Copper (Cu)
Electron affinity: 119 kJ/mol

Hafnium (Hf)
Electron affinity: 17 kJ/mol